With PBEsol+DMFT at 600 K, paramagnetic, we obtain for LiNi2O4 in Imma (double counting: following, kelvin: 600) a gap of the paramagnet by DMFT of 0.0 eV, a paramagnet's largest lasting local moment along one axis by DMFT of 0.9 μB and a largest instantaneous local moment along one axis by DMFT of 1.35 μB.
Calculations on the scandium iridium hydride ScIr3H in Pm-3m, No. 221 with DFT (PBE) yield a volume of 12.8 Å³ per atom.
Calculations on CaMnO2 in I41/amd with r2SCAN+U yield a largest atomic moment of 4.20 μB, a magnetisation of 0.00 T and a lead of parallel spins over the best other order of -30 meV per magnetic atom.
With DFT (PBEsol), we obtain for BeCdSSe in P3m1, No. 156 (-1.2% equibiaxial strain in (0001)) (remark: doubtful) a lattice thermal conductivity along the c axis at 300 K of 3.812 W/(m K).
With r2SCAN meta-GGA, we obtain for SrZr(BO3)2 in R-3, No. 148 a volume of 12.2 Å³ per atom.
With DFT (PBE), we obtain for rock-salt sodium fluoride (remark: doubtful) a hole mass (harmonic mean over directions) of 2.493 m_e.
With DFT (PBE), we obtain for Co3Ni in Pm-3m a formation energy of 0.00 eV per atom.
With DFT (PBEsol), we obtain for RuCuAl2 intermetallic in P4/mmm, No. 123 an elastic constant C13 of 125.0 GPa, an elastic constant C33 of 255.1 GPa, an elastic constant C44 of 108.7 GPa, a Drude plasma energy (mean over directions) of 5.592 eV, a Drude plasma energy (in the basal plane) of 5.868 eV and a Drude plasma energy (along c) of 4.996 eV.
Calculations on ZrMoO2(PO4)2 in P4/n, No. 85 with r2SCAN+rVV10 yield a bulk modulus of 65 GPa.
With HSE06 hybrid DFT, we obtain for the barium lanthanum magnesium oxide BaLa2MgO5 in Immm, No. 71 a magnetic moment of 0.00 μB per atom.
With r2SCAN+U, we obtain for the zinc manganese oxide ZnMnO2 in Cm, No. 8 a density of 5.05 g/cm³ and an energy above competing phases of 17 meV/atom.
With r2SCAN+U, we obtain for Rb2AgCrCl6 in P-3m1 a density of 3.20 g/cm³ and an energy above competing phases of 9 meV/atom.
With DFT (PBEsol), we obtain for the yttrium cobalt silicide YCoSi2 in Cmcm, No. 63 a magnetic moment of 0.00 μB per atom.
Calculations on the cesium cobalt fluoride CsCo2F7 in I4/mcm, No. 140 with r2SCAN+U yield a magnetic moment of 0.00 μB per atom.
With PBE+D3(BJ), we obtain for a 2D form of Bi2SSe2 a calculated smallest direct gap of 1.296 eV.
With r2SCAN+rVV10, we obtain for Cs4BiSbCl12 in R-3m a volume of 31.2 Å³ per atom.
With r2SCAN meta-GGA, we obtain for BTO in P4bm, No. 100 an electronic permittivity of 5.35, a lowest optical vibration at Γ of 104 cm⁻¹, a highest vibration at Γ, with the longitudinal shift of 741 cm⁻¹ and a mean frequency of the polar vibrations of 158 cm⁻¹. In experiments on BaTiO3 (tetragonal perovskite, P4mm), the electronic permittivity is 5.3 (single crystal, ellipsometry).
Calculations on ordered Hf0.5Zr0.5I2 in Pmn2_1, No. 31 with r2SCAN+rVV10 yield a density of 6.76 g/cm³, an energy above competing phases of 21 meV/atom and a cohesive energy of 4.03 eV/atom.
With r2SCAN+rVV10, we obtain for NaCl-type thallium(I) bromide a density of 6.56 g/cm³ and a cohesive energy of 2.84 eV/atom. In the lab, TlBr (CsCl type, Pm-3m) shows a cohesive energy of 2.389 eV per atom. In the lab, TlBr (cubic, Pm-3m) shows a density of 7.56 g/cm³ (298 K).
Calculations on wurtzite magnesium selenide (under an applied pressure of 1.5 GPa) with HSE06@PBE yield a calculated band gap of 3.70 eV. Experiment gives MgSe (zinc blende, F-43m) at ambient pressure a band gap of 4.05 eV (300 K).
With r2SCAN+rVV10, we obtain for BaPt(CN)4 in P4/mmm, No. 123 a formation energy of -0.25 eV per atom.
With a calculation of masses (PBEsol's bands fitted to HSE06's, without spin-orbit coupling), we obtain for the strontium magnesium phosphide SrMg5P4 in P-3m1, No. 164 (carriers: electrons) an electron mass in HSE06, in the lightest direction of 0.31 mₑ, an electron mass in HSE06, in the heaviest direction of 7.77 mₑ, a density-of-states mass of the electrons in HSE06 of 1.89 mₑ, an assured density-of-states mass of the electrons in HSE06 of 1.89 mₑ, a complexity factor of the electrons in HSE06 of 8.4 and an assured complexity factor of the electrons in HSE06 of 8.4.
With r2SCAN meta-GGA, we obtain for Mn2Fe2GeN5 in C2, No. 5 a volume of 11.2 Å³ per atom.
With HSE06 hybrid DFT, we obtain for the silver palladium sulfide AgPd2S3 in P-3m1, No. 164 a calculated least direct gap of 0.78 eV.